We ran PET-MAD, anharmonic (SCPH), at 300 K, on a structure that the potential relaxed and DFT didn't on BN$_{2}$Ta$_{3}$ in Immm (temperature: 300) and found that its volume at 300 K from SCPH with a machine-learned potential is 11.26 Å^3/atom and its MLP-based SCPH phonon entropy S$_{ph}$ at 300 K is 142.8 J/(mol K). We ran PET-MAD, anharmonic (SCPH), at 300 K, on a structure that the potential relaxed and DFT didn't on BeCN$_{2}$ in Cmc2$_{1}$ (temperature: 300) and found that its volume at 300 K from SCPH with a machine-learned potential is 7.60 Å^3/atom and its MLP-based SCPH phonon entropy S$_{ph}$ at 300 K is 25.2 J/(mol K). We ran PET-OMat, anharmonic (SCPH), at 300 K, on a structure that the potential relaxed and DFT didn't on monoclinic fergusonite lutetium niobate (LuNbO4) (temperature: 300) and found that its volume at 300 K from SCPH with a machine-learned potential is 12.26 Å^3/atom and its MLP-based SCPH phonon entropy S$_{ph}$ at 300 K is 124.8 J/(mol K). We ran PET-OMAD, anharmonic (SCPH), at 300 K, on a structure that the potential relaxed and DFT didn't on Ge$_{2}$NiY$_{3}$Zn$_{3}$ in P$\bar{6}$2m (temperature: 300) and found that its volume at 300 K from SCPH with a machine-learned potential is 18.57 Å^3/atom and its MLP-based SCPH phonon entropy S$_{ph}$ at 300 K is 314.1 J/(mol K). When IrLaO$_{4}$ in P2$_{1}$/c (temperature: 300) is calculated with PET-OMat, anharmonic (SCPH), at 300 K, on a structure that the potential relaxed and DFT didn't, the volume at 300 K from SCPH with a machine-learned potential is 13.67 Å^3/atom and the MLP-based SCPH phonon entropy S$_{ph}$ at 300 K is 137.4 J/(mol K). When cubic BaZrO3 in Pm-3m (temperature: 300) is calculated with PET-MAD, anharmonic (SCPH), at 300 K, on a structure that the potential relaxed and DFT didn't, the volume at 300 K from SCPH with a machine-learned potential is 14.97 Å^3/atom and the MLP-based SCPH phonon entropy S$_{ph}$ at 300 K is 124.5 J/(mol K). Experimentally, it has a volume of 14.73 Å³/atom (diffraction) and a standard entropy of 124.7 J/(mol K) (cubic perovskite, powder, 298 K, low-temperature heat capacity calorimetry). We ran PET-OMAD, anharmonic (SCPH), at 300 K, on a structure that the potential relaxed and DFT didn't on Be$_{7}$SiTe$_{32}$Zn$_{24}$ in P$\bar{4}$3m (temperature: 300) and found that its volume at 300 K from SCPH with a machine-learned potential is 26.94 Å^3/atom and its MLP-based SCPH phonon entropy S$_{ph}$ at 300 K is 2432 J/(mol K). We ran PET-OMAD, anharmonic (SCPH), at 300 K, on a structure that the potential relaxed and DFT didn't on Ti3GaN in Cmcm (temperature: 300) and found that its volume at 300 K from SCPH with a machine-learned potential is 13.41 Å^3/atom and its MLP-based SCPH phonon entropy S$_{ph}$ at 300 K is 110.0 J/(mol K). When AgSe$_{2}$ in Pnnm (temperature: 300) is calculated with PET-MAD, anharmonic (SCPH), at 300 K, on a structure that the potential relaxed and DFT didn't, the volume at 300 K from SCPH with a machine-learned potential is 23.85 Å^3/atom and the MLP-based SCPH phonon entropy S$_{ph}$ at 300 K is 129.0 J/(mol K). When O$_{13}$Se$_{4}$Ta$_{2}$ in Pc (temperature: 300) is calculated with PET-MAD, anharmonic (SCPH), at 300 K, on a structure that the potential relaxed and DFT didn't, the volume at 300 K from SCPH with a machine-learned potential is 14.50 Å^3/atom and the MLP-based SCPH phonon entropy S$_{ph}$ at 300 K is 416 J/(mol K). We ran PET-OMAD, anharmonic (SCPH), at 300 K, on a structure that the potential relaxed and DFT didn't on Ba$_{2}$HfO$_{6}$Ti in Fm$\bar{3}$m (temperature: 300) and found that its volume at 300 K from SCPH with a machine-learned potential is 13.54 Å^3/atom and its MLP-based SCPH phonon entropy S$_{ph}$ at 300 K is 236 J/(mol K). We ran PET-OMAD, anharmonic (SCPH), at 300 K, on a structure that the potential relaxed and DFT didn't on AlHf$_{3}$N in Cmcm (temperature: 300) and found that its volume at 300 K from SCPH with a machine-learned potential is 16.52 Å^3/atom and its MLP-based SCPH phonon entropy S$_{ph}$ at 300 K is 147.5 J/(mol K). When Rh$_{3}$SbTe in Cmcm (temperature: 300) is calculated with PET-OMat, anharmonic (SCPH), at 300 K, on a structure that the potential relaxed and DFT didn't, the volume at 300 K from SCPH with a machine-learned potential is 18.27 Å^3/atom and the MLP-based SCPH phonon entropy S$_{ph}$ at 300 K is 189.0 J/(mol K). We ran PET-MAD, anharmonic (SCPH), at 300 K, on a structure that the potential relaxed and DFT didn't on Al$_{3}$B$_{4}$O$_{12}$Y in R32 (temperature: 300) and found that its volume at 300 K from SCPH with a machine-learned potential is 9.08 Å^3/atom and its MLP-based SCPH phonon entropy S$_{ph}$ at 300 K is 232 J/(mol K). Measurements on it find a volume of 9.03 Å³/atom (diffraction). We ran PET-MAD, anharmonic (SCPH), at 300 K, on a structure that the potential relaxed and DFT didn't on LaGa3B4O12 in R32 (temperature: 300) and found that its volume at 300 K from SCPH with a machine-learned potential is 10.00 Å^3/atom and its MLP-based SCPH phonon entropy S$_{ph}$ at 300 K is 296 J/(mol K).